alpha-tellurium dioxide, -2% [001] uniaxial strain
functional: r2SCAN meta-GGA
volume per atom: 14.8 Å³ per atom
observed: unstrained TeO2 (P41212): volume 14.70 Å³/atom (diffraction)

TiNi2Si in P63/mmc, on the lattice of ScNi2Si
functional: r2SCAN meta-GGA
mean distance to the closest neighbouring atom: 2.429 Å
mean distance d_avg of the 8 nearest atoms from the Ti site: 2.666 Å

V3Al in Cmcm, orthorhombic
functional: DFT (PBEsol)
remark: doubtful: the average over energy may be far from the value at the Fermi level itself, and can even change the other way
N(E) within ~0.2 eV of EF: 0.755 states/eV per atom

Zr3V3C in Fd-3m, cubic, neutral vacancy on the C sublattice, carbon-rich environment
functional: r2SCAN meta-GGA
unrelaxed E_form: 2.07 eV
Δμ_tot: 0.8 μ_B

amorphous Si3N4, interstitial Ag, mean over sites
functional: r2SCAN meta-GGA
remark: the same calculation in HSE06 failed its lab check in oxides; a learned potential made the glass
double donor level (+/2+) above Ev: -0.48 eV
donor level (0/+) above Ev: 2.02 eV
acceptor level (-/0) above Ev: 1.67 eV
transition level (-/+) above Ev: 1.84 eV

Ta3W(PO4)6 in R3, rhombohedral
functional: r2SCAN+U shifted to the HSE06 gap
refractive index extrapolated to infinite wavelength: 1.84
high-frequency dielectric constant ε∞: 3.39
refractive index at 589 nm: 1.76
Δn(λ → ∞): 0.004
birefringence Δn at 589 nm: 0.016
energy at which direct absorption first reaches 1 per micrometre: 1.53 eV

TmAgTe2 in P-42_1m, tetragonal
functional: r2SCAN meta-GGA
shear modulus of elasticity: 24 GPa
Young's modulus: 61 GPa

TaO(PO4) (tantalum oxyphosphate) in Cc, monoclinic
functional: r2SCAN meta-GGA
magnetization M: 0.00 Bohr magnetons per atom